Computed values

Formula & Symmetry & System & Method & Result & expt. \\
\hline
VRuIrAl & F-43m & - & DFT (r2SCAN) & permittivity at 633 nm (ε1) 22; permittivity at 633 nm (ε2) 33 & - \\
Ag5(BF4)2F4 & P-1 & - & hybrid DFT (HSE06) & theoretical least direct gap 2.23 eV & - \\
WMoO4 & Imm2 & - & DFT-PBEsol & density of states within about 0.2 eV of the Fermi level 0.466 states/eV per atom & - \\
SiGeO4 & P1 & +1% biaxial strain in the (100) plane & DFT-PBEsol & lowest optical phonon at the zone centre (negative if imaginary) 59.96 cm⁻¹; mean electronic relative permittivity 2.768; long-wavelength refractive index (mean over directions) 1.664 & - \\
CsRbPo5 & Cm & - & r²SCAN+rVV10 & states at Fermi level with spin-orbit coupling 0.08 per eV per atom & - \\
CsBr & - & (10$\bar{1}$0)-oriented film, approx. thickness 13 Å, Rb instead of the outermost Cs & HSEsol & electron affinity 0.9 eV & - \\
V4ReMo3 & Fmmm & - & hybrid DFT (HSE06) & lowest optical phonon at the zone centre (negative if imaginary) 163.1 cm⁻¹ & - \\
Pb$_2$PdCl$_6$ & P2$_1$/c & - & r²SCAN+rVV10 & elastic constant (C11) 49.1 GPa; elastic constant (C12) 20.6 GPa; elastic constant (C13) 30.3 GPa; elastic constant (C22) 36.2 GPa; elastic constant (C23) 29.6 GPa; elastic constant (C33) 47.2 GPa & - \\
KPb$_2$Br$_5$ & I4/mcm & - & r²SCAN+rVV10 & energy above hull 0.0 meV/atom; cohesive energy 3.12 eV/atom; density 5.75 g/cm³; formation energy with spin-orbit coupling -1.234 eV/atom & KPb2Br5 (monoclinic, P21/c): density = 5.619 g/cm³ \\
Gd$_2$CuO$_4$ & Cmce & - & r²SCAN shifted to the HSE06 gap & refractive index at long wavelengths 2.25; electronic permittivity 5.08; refractive index at 589 nm 2.41; birefringence at long wavelengths 0.409; birefringence at 589 nm 0.587; Abbe number 8.1 & Gd2CuO4 (I4/mmm): electronic permittivity = 5.9 (single crystal, in the basal plane, 300 K, infrared reflectance) \\
MgCdS2 & P3m1 & electrons & HSE06 + spin-orbit coupling & highest power factor over relaxation time (300 K) 1.9 ×10¹⁰ W/(m K² s); highest power factor over relaxation time (600 K) 5.3 ×10¹⁰ W/(m K² s); highest power factor over relaxation time (900 K) 9.5 ×10¹⁰ W/(m K² s) & - \\
C$_8$H$_5$CuN$_7$O$_2$ & P$\bar{1}$ & - & r²SCAN+rVV10 & theoretical least direct gap slope with log volume 2.30 eV; log moment slope with log volume 0.01; hydrostatic bulk modulus 14.8 GPa & - \\
Ti$_5$FeRh$_4$ & P4/mmm & - & DFT (r2SCAN) & permittivity at 633 nm (ε1) 1.0; permittivity at 633 nm (ε2) 19 & - \\
beta-K2SO4-type Ba$_2$SiO$_4$ & - & - & DFT (r2SCAN) & density 5.44 g/cm³; energy above competing phases -76 meV/atom; cohesive energy 6.14 eV/atom & density = 5.4 g/cm³ \\
ZrFe$_6$Ge$_6$ & Immm & - & DFT (r2SCAN) & net magnetic moment 0.0 μB/atom & - \\
KHg$_2$AlBr$_4$ & P1 & - & r²SCAN+rVV10 & quadrupole coupling size (Al) 1.64 MHz; highest NQR line (Al) 0.456 MHz & - \\